{"formula": "Ni3Ga4", "sg": "Cmmm", "xc": "a learned potential, quasi-harmonic to first order, at constant pressure, on a structure that the potential relaxed and DFT didn't", "heat capacity at constant pressure at 300 K by a learned potential [J/(mol K)]": 169.4}
{"formula": "Pd3HgH", "sg": "Pm-3m", "xc": "PET-OMAD, quasi-harmonic to first order, at constant pressure, on a structure that the potential relaxed and DFT didn't", "heat capacity at constant pressure at 300 K by a learned potential [J/(mol K)]": 115.0}
{"formula": "TaSb", "sg": "P-6m2", "xc": "PET-OMAD, quasi-harmonic to first order, at constant pressure (on a structure that the potential relaxed and DFT didn't)", "heat capacity at constant pressure at 300 K by a learned potential [J/(mol K)]": 48.0}
{"formula": "GdNi4B4", "sg": "P42/n", "xc": "a learned potential, quasi-harmonic to first order, at constant pressure, on a structure that the potential relaxed and DFT didn't", "heat capacity at constant pressure at 300 K by a learned potential [J/(mol K)]": 178.2}
{"formula": "RbCuS", "sg": "P63/mmc", "xc": "PET-OMAD, quasi-harmonic to first order, at constant pressure (on a structure that the potential relaxed and DFT didn't)", "heat capacity at constant pressure at 300 K by a learned potential [J/(mol K)]": 73.5}
{"formula": "La4Te3", "sg": "I-43d", "xc": "a learned potential, quasi-harmonic to first order, at constant pressure, on a structure that the potential relaxed and DFT didn't", "heat capacity at constant pressure at 300 K by a learned potential [J/(mol K)]": 173.6}
{"formula": "HgIn3Sb3Te", "sg": "R3m", "xc": "PET-OMAD, quasi-harmonic to first order, at constant pressure, on a structure that the potential relaxed and DFT didn't", "heat capacity at constant pressure at 300 K by a learned potential [J/(mol K)]": 195.2}
{"formula": "PaRe2", "sg": "I41/amd", "xc": "PET-OMat, quasi-harmonic to first order, at constant pressure (on a structure that the potential relaxed and DFT didn't)", "heat capacity at constant pressure at 300 K by a learned potential [J/(mol K)]": 73.2}
{"formula": "LaOsPO", "sg": "P4/nmm", "xc": "PET-MAD, quasi-harmonic to first order, at constant pressure (on a structure that the potential relaxed and DFT didn't)", "heat capacity at constant pressure at 300 K by a learned potential [J/(mol K)]": 88.0}
{"formula": "γ-LiFeO2", "xc": "a learned potential, quasi-harmonic to first order, at constant pressure, on a structure that the potential relaxed and DFT didn't", "heat capacity at constant pressure at 300 K by a learned potential [J/(mol K)]": 78.0, "measured": "LiFeO2 (alloy, Fm-3m): heat capacity 82.88 J/(mol K) (298.15 K, National Bureau of Standards selected value)"}
{"formula": "Ir5Zn2SiB2", "sg": "P4/mbm", "xc": "a learned potential, quasi-harmonic to first order, at constant pressure, on a structure that the potential relaxed and DFT didn't", "heat capacity at constant pressure at 300 K by a learned potential [J/(mol K)]": 221}
{"formula": "Zr3N", "sg": "P63/mmc", "xc": "PET-OMAD, quasi-harmonic to first order, at constant pressure (on a structure that the potential relaxed and DFT didn't)", "heat capacity at constant pressure at 300 K by a learned potential [J/(mol K)]": 88.0}
{"formula": "Hf6CoBi2", "sg": "P-62m", "xc": "PET-MAD, quasi-harmonic to first order, at constant pressure (on a structure that the potential relaxed and DFT didn't)", "heat capacity at constant pressure at 300 K by a learned potential [J/(mol K)]": 221.4}
{"formula": "TiVB4", "sg": "P6/mmm", "xc": "PET-OMAD, quasi-harmonic to first order, at constant pressure (on a structure that the potential relaxed and DFT didn't)", "heat capacity at constant pressure at 300 K by a learned potential [J/(mol K)]": 91.8}
{"formula": "Hf6OsSb2", "sg": "P-62m", "xc": "PET-OMat, quasi-harmonic to first order, at constant pressure (on a structure that the potential relaxed and DFT didn't)", "heat capacity at constant pressure at 300 K by a learned potential [J/(mol K)]": 219.6}
{"formula": "CaCdSn", "sg": "P-62m", "xc": "PET-OMAD, quasi-harmonic to first order, at constant pressure, on a structure that the potential relaxed and DFT didn't", "heat capacity at constant pressure at 300 K by a learned potential [J/(mol K)]": 75.0}